First-principles data

Fe$_{2}$AgGa$_{3}$ (P4/mmm) by DFT-HSE06 (remark: doubtful: it relaxed to a cell whose proportions differ from the given one's by over 8%) -> theoretical band gap 0.00 eV
BaSiO3 (R-3m), -1.5% uniaxial strain along [1-100] by M05-2X -> theoretical band gap 9.25 eV
Na$_{2}$CuPS$_{4}$ (I$\bar{4}$2m) by vdW-DF-cx -> theoretical band gap 1.29 eV
Gd$_{2}$MgRhO$_{6}$ (P2$_{1}$/c) by DFT-HSE06 -> theoretical band gap 1.41 eV
Tl$_{2}$BeGeTe$_{4}$ (I$\bar{4}$2m) by r²SCAN+rVV10 -> theoretical band gap 0.62 eV
WMnCo$_{2}$ (Fm$\bar{3}$m) by DFT-r2SCAN -> theoretical band gap 0.00 eV
Ti$_{2}$Cu$_{2}$Zn (Cmmm) by DFT-r2SCAN -> theoretical band gap 0.00 eV
Tl3Pu3TiS8 (R-3m) by DFT-HSE06 -> theoretical band gap 1.34 eV
Mg3Rh2P2 (Pbcm) by DFT-HSE06 -> theoretical band gap 0.00 eV
C$_{15}$H$_{11}$I$_{2}$MnN$_{3}$ (C2/c) by DFT-HSE06 -> theoretical band gap 2.73 eV
Cd$_{3}$GeTe$_{4}$ (Pm$\bar{3}$m) by DFT-HSE06 -> theoretical band gap 0.00 eV
LiNi(SO$_{4}$)F (P$\bar{1}$) by DFT-HSE06 -> theoretical band gap 5.87 eV
SrBi$_{2}$As$_{2}$ (R$\bar{3}$m) by DFT-HSE06 -> theoretical band gap 0.00 eV
Heusler FeCo$_{2}$Ga, +0.8% (001) biaxial strain by DFT-HSE06 -> theoretical band gap 0.00 eV [measured: unstrained FeCo2Ga (Fm-3m): band gap 0 eV (metallic, no gap)]
Bi$_{2}$Cr$_{3}$O$_{8}$ (P6$_{3}$mc) by DFT-HSE06 -> theoretical band gap 0.31 eV
MnFePtCo (Imm2), uniaxial strain ε = -2.4% along [100] by DFT-r2SCAN -> theoretical band gap 0.00 eV